Computed values

Formula  Symmetry  System  Functional  V/N [Å³ per atom]  observed
ordered Hg0.5Zn0.5Te  R3m, No. 160  +3.6% biaxial strain in the (11-20) plane  MACE-MPA-0 (machine-learned potential)  35  -
lead sulfide  P63/mmc, No. 194  -  LDA  30  PbS (Fm-3m): volume 25.91 Å³/atom (150 K, diffraction)
Ta2AlC MAX phase  P63/mmc  -  r²SCAN  14  -
NaBiF6  R-3  -  r²SCAN  16  volume 16.36 Å³/atom (diffraction)
gallium molybdenum telluride (GaMo3Te3)  P63/m, No. 176  -  r2SCAN+rVV10  24  -
YbSiF6  R-3, No. 148  -  r²SCAN  14  -
TcIr7  Fm-3m  -  r²SCAN  14  -
sodium barium uranium phosphide (Na7BaUP)  P4/nmm, No. 129  -  r²SCAN  37  -
intermetallic AuSn2  I4/mcm, No. 140  -  r²SCAN  24  AuSn2 (Pbca): volume 23.72 Å³/atom (diffraction)
lime (calcium oxide)  -  -0.8% uniaxial strain along [111]  rev-vdW-DF2  14  unstrained CaO (Fm-3m): volume 13.97 Å³/atom (293 K, diffraction)
intermetallic Li7Pb2  P-3m1, No. 164  -  r²SCAN  18  volume 18.66 Å³/atom (diffraction)
intermetallic LaHg  R-3m, No. 166  -  PET-MAD-S 1.6 (machine-learned potential)  30  LaHg (Pm-3m): volume 28.85 Å³/atom (diffraction)
lanthanum aluminum germanide  I41md, No. 109  -  revPBE  24  volume 23.23 Å³/atom (diffraction)
CaCu5-type YCu5  P6/mmm, No. 191  -  PBEsol  14  volume 14.81 Å³/atom (diffraction)
RbCu4PoS2  P4mm, No. 99  -  r²SCAN  20  -
ordered TlI0.5Br0.5  Fm-3m, No. 225  -  rev-vdW-DF2  34  -
Sc2GeTe  P-6m2, No. 187  -  r2SCAN+rVV10  24  -
zincblende gallium arsenide  -  -  GFN1-xTB (tight binding)  24  volume 22.59 Å³/atom (diffraction)
β-tellurium monoiodide  -  -  r2SCAN+D4  40  volume 37.97 Å³/atom (diffraction)
chalcopyrite GaAlAs2  I-42d  -  r²SCAN  23  -
In5Cr3O12  I213  -  r2SCAN+U  12  -
Ga2NAs  Pmn21, No. 31  -  PBEsol  16  -
silver gallium telluride  I-42d, No. 122  -  HSE06  31  volume 29.51 Å³/atom (diffraction)
potassium tin phosphide (KSn3P3)  P3m1, No. 156  -  r2SCAN+rVV10  26  -